[r2SCAN+rVV10] Immm K2PtS2(011) on P4mm BaTiO3(100): work of separation = 0.551 J/m², shortest distance across = 2.73 Å, interface dipole = -1.36 eV
[r²SCAN] Ge2NbRu3 [P4/mmm, tetragonal], V_Ge[0], 24-atom simulation cell: density of states within about 0.4 eV of the Fermi level = 0.567 states/eV per atom
[r²SCAN] CuGe2P3 [Cc, monoclinic]: shear modulus = 59.3 GPa, Young's modulus = 146 GPa, Poisson ratio = 0.23, density = 4.37 g/cm³, hydrostatic bulk modulus = 90.3 GPa, universal anisotropy index = 0.44; vs experiment: CuGe2P3 (alloy, F-43m): bulk modulus 86.7 GPa; CuGe2P3 (phase not stated): density 4.318 g/cm³
[r²SCAN] Chevrel LiMo6Se8: elastic constant (C15) = -2.5 GPa
[HSE06] HfMgO6Sc2 [R-3, rhombohedral]: computed smallest direct gap = 6.571 eV, hole mass (harmonic mean over directions) = 2.695 m_e
[r²SCAN] AlGaZn2Zr2 [P-6m2, hexagonal]: permittivity at 633 nm (ε1) = 4.1, permittivity at 633 nm (ε2) = 20
[r²SCAN] PrPd2Si2 [I4/mmm]: states at the Fermi level = 0.43 per eV per atom
[vdW-DF2] Pd6CuAu2Zn3 [Cmmm]: computed band gap = 0.0 eV